DFT results

- HfLi2O3 (space group No. 12): GGA-PBE magnetic moment 0.00 Bohr magnetons per atom
- LiTi2O6H3 (space group No. 8): r²SCAN formation energy per atom -2.35 eV atom⁻¹
- Ce2AlB9 (space group Cmmm): r²SCAN (remark: the magnetic order is undecided) magnetic moment 0.09 Bohr magnetons per atom
- Bi2Ga2MgSe (space group No. 194): rev-vdW-DF2 volume per atom 30.2 Å^3/atom
- rutile MnO2: derived from a Pourbaix diagram (r2SCAN+U, with tabulated energies of ions and oxides) max. ΔG_pbx per Mn atom (pH 0, 1.23 to 1.8 V) 0.68 eV
- LiSr3NbO6 (space group R-3c): HSE computed energy gap 4.96 eV
- BSb (space group F-43m): GGA-PBEsol (remark: doubtful) directionally averaged lattice thermal conductivity κL at 300 K 360.2 W/m·K, average lattice thermal conductivity of the isotopically pure crystal at 300 K 611.8 W/m·K
- PtSeS (space group No. 156): r2SCAN+D4 formation energy per atom -0.44 eV atom⁻¹
- PtRb2H6 (space group No. 225): r²SCAN phonon frequency ω of the strongest Raman-active mode with 1500 < ω < 3000 cm⁻¹ 2130 cm^-1, absolute Raman efficiency of the dominant line in the 1500–3000 cm⁻¹ window 206.9 10⁻⁹ per cm and steradian, total Raman scattering efficiency in the 1500–3000 cm⁻¹ range (excluding LO modes) 284.6 10⁻⁹ per cm and steradian, fraction of the full spectrum's integrated Raman intensity due to the strongest line from 1500 to 3000 cm⁻¹ 26 %
- La6Ge2I5Br2 (space group No. 12): r2SCAN+rVV10 volume per atom 37.0 Å^3/atom
- Ta2Mo2CN (space group I-4m2): MACE-MPA-0 (machine-learned potential) lowest zone-center optical phonon frequency (negative if imaginary) 82.07 cm^-1
- Cs2ZnCo2S4 (space group P42/nnm): r²SCAN magnetic moment 0.00 Bohr magnetons per atom
- Mn4Se3S (space group No. 215): r2SCAN+rVV10 volumetric mass density 4.31 g/cc, decomposition energy ΔEd (compound minus competing phases) 21 meV/atom, energy of cohesion 4.08 eV atom⁻¹
- wurtzite CuI (space group No. 186): PW91 harmonic average of the effective mass of holes over crystal directions 0.463 m_0; vs expt.: CuI (F-43m): hole mass = 1.4 m_e (from emission band temperature shift, exciton-electron collision emission)
- Ga8FeTi2 (space group No. 123): r²SCAN maximum atomic magnetic moment μ_max 1.68 μ_B, saturation magnetization 0.00 T, magnitude of the spin polarization at the Fermi level 0.0 %, energy change from FM to the most stable non-FM ordering -114 meV per magnetic atom
- AgO (space group No. 127): r²SCAN volumetric mass density 7.50 g/cc, decomposition energy ΔEd (compound minus competing phases) 24 meV/atom, energy of cohesion 2.99 eV atom⁻¹, electronic DOS g(EF) 0.38 per eV per atom; vs expt.: AgO (P21/c): density = 7.4 g/cm³ (pycnometer)